Crystal & Space group & Method & Remark & Formation enthalpy [eV atom⁻¹] & experiment \\
\hline
Ag2In3Sr & #12 & DFT (r2SCAN) & - & -0.32 & - \\
Ag2In3K & #63 & DFT (r2SCAN) & - & -0.15 & - \\
Sr3OSe2 & P-3m1 & DFT (r2SCAN) & - & -2.44 & - \\
forsterite (Mg2SiO4) & Pnma & r²SCAN+D4 & - & -3.13 & formation enthalpy = -2177 kJ/mol, or -3.223 eV/atom (298 K, Kubaschewski's thermochemical tables) \\
BaCl8SnSr2 & #47 & r²SCAN+rVV10 & - & -2.50 & - \\
Ir4Mg3Si & #139 & DFT (r2SCAN) & - & -0.53 & - \\
InAuZrCl6 & P3m1 & DFT (r2SCAN) & - & -1.37 & - \\
Sc2BiS & R-3m & DFT (r2SCAN) & - & -1.39 & - \\
InPt2Y6 & #71 & DFT (r2SCAN) & - & -0.82 & - \\
Hf2Si4TiW & #25 & hybrid DFT (HSE06) & - & -0.32 & - \\
HO2Rh & #31 & DFT (r2SCAN) & - & -1.02 & - \\
NbO9Sr3TaZn & #156 & DFT (r2SCAN) & - & -3.09 & - \\
FeIrO6Tl & #149 & r²SCAN+U & - & -1.03 & - \\
B6Co2NiY2 & #65 & DFT (r2SCAN) & - & -0.56 & - \\
Cd4S2SeTe & #121 & hybrid DFT (HSE06) & - & -0.68 & - \\
MoRuSi & Pnma & DFT (r2SCAN) & - & -0.40 & - \\
B2Nb4SSn & #187 & SOGGA & - & -0.78 & - \\
In3Mg3Ni2Pd & #189 & DFT (r2SCAN) & - & -0.24 & - \\
BiCl6InK2 & #146 & DFT (PBEsol) & - & -1.39 & - \\
BaZn11 & I41/amd & DFT (r2SCAN) & - & -0.20 & - \\
CaCl3Cs2I & #71 & LAK & doubtful: it includes the strain energy of another functional's geometry & -2.35 & - \\
FeMn2Si & #139 & DFT (r2SCAN) & - & -0.23 & - \\
AlCu14Mn & #38 & DFT (r2SCAN) & - & -0.03 & - \\
Nd2(C2O4)(HPO3)2·4H2O & P-1 & DFT (r2SCAN) & - & -1.78 & - \\
C2HAgN4O2 & #14 & r²SCAN+rVV10 & - & 0.04 & - \\
Li4CuTeO6 & C2 & DFT (r2SCAN) & - & -1.71 & - \\
Cu21OTe16 & Pm & DFT (r2SCAN) & - & -0.07 & - \\
BaSrIn & F-43m & hybrid DFT (HSE06) & - & -0.25 & - \\
Co3CuLa4 & #25 & DFT (r2SCAN) & - & -0.01 & - \\
Cl5FKRe & #107 & DFT (PBEsol) & - & -1.21 & - \\
Cl3I3KNb & #160 & r²SCAN+rVV10 & - & -1.23 & - \\
PrFe2SiGe & Cmcm & PET-OMat-S (machine-learned potential) & - & -0.53 & - \\